{"formula": "Ba3BO3As", "sg": "P6_3/mmc, no. 194", "experiment": "volume 22.50 Å³/atom (diffraction)", "xc": "first-order quasi-harmonic phonons in HSE06 (with r2SCAN's k-mesh correction)", "HSE06 direction-averaged linear CTE at room temperature [ppm/°C]": 14.6, "Grüneisen γ (300 K, HSE06)": 1.38, "(∂P/∂T)_V at room temperature (HSE06) [MPa/K]": 1.98, "HSE06 bulk modulus (Reuss average) at room temperature [GPa]": 43.8, "C_p(300 K) from HSE06 [J/(mol K)]": 162.4, "HSE06 volume at room temperature including vibrational effects [Å3/atom]": 23.38}
{"formula": "Be8Sn7SiAs16", "sg": "I-4", "xc": "first-order quasi-harmonic phonons in HSE06 (with r2SCAN's k-mesh correction)", "HSE06 direction-averaged linear CTE at room temperature [ppm/°C]": 5.7, "HSE06 mean CLTE, 300 K to 1000 K [ppm/°C]": 6.9, "Grüneisen γ (300 K, HSE06)": 0.73, "(∂P/∂T)_V at room temperature (HSE06) [MPa/K]": 1.19, "HSE06 bulk modulus (Reuss average) at room temperature [GPa]": 68.5, "C_p(300 K) from HSE06 [J/(mol K)]": 691}
{"formula": "anatase-type ZrO2", "experiment": "ZrO2 (P21/c): bulk modulus 187 GPa (single crystal, average of single-crystal elastic constants from Brillouin scattering); ZrO2 (phase not stated): linear thermal expansion coefficient 10 10⁻⁶/K (technical ceramic), heat capacity 56.1 J/(mol K) (300 K, tabulated as constant-volume specific heat)", "xc": "first-order quasi-harmonic phonons in HSE06 (with r2SCAN's k-mesh correction)", "HSE06 direction-averaged linear CTE at room temperature [ppm/°C]": 2.1, "HSE06 mean CLTE, 300 K to 1000 K [ppm/°C]": 3.1, "Grüneisen γ (300 K, HSE06)": 0.52, "(∂P/∂T)_V at room temperature (HSE06) [MPa/K]": 1.15, "HSE06 bulk modulus (Reuss average) at room temperature [GPa]": 185.7, "C_p(300 K) from HSE06 [J/(mol K)]": 57.0}
{"formula": "B2 AlNi", "experiment": "linear thermal expansion coefficient 14.5 10⁻⁶/K (mean up to 600 C), bulk modulus 166 GPa, heat capacity 10.984 cal/(mol K) (298 K)", "xc": "first-order quasi-harmonic phonons in HSE06 (with r2SCAN's k-mesh correction)", "HSE06 direction-averaged linear CTE at room temperature [ppm/°C]": 12.3, "HSE06 mean CLTE, 300 K to 1000 K [ppm/°C]": 13.3, "Grüneisen γ (300 K, HSE06)": 1.95, "(∂P/∂T)_V at room temperature (HSE06) [MPa/K]": 6.16, "HSE06 bulk modulus (Reuss average) at room temperature [GPa]": 162.5, "C_p(300 K) from HSE06 [J/(mol K)]": 46.0}
{"formula": "antiperovskite AlLu3C", "xc": "first-order quasi-harmonic phonons in HSE06 (with r2SCAN's k-mesh correction)", "HSE06 direction-averaged linear CTE at room temperature [ppm/°C]": 7.7, "HSE06 mean CLTE, 300 K to 1000 K [ppm/°C]": 8.3, "Grüneisen γ (300 K, HSE06)": 1.20, "(∂P/∂T)_V at room temperature (HSE06) [MPa/K]": 2.10, "HSE06 bulk modulus (Reuss average) at room temperature [GPa]": 89.7, "C_p(300 K) from HSE06 [J/(mol K)]": 113.5}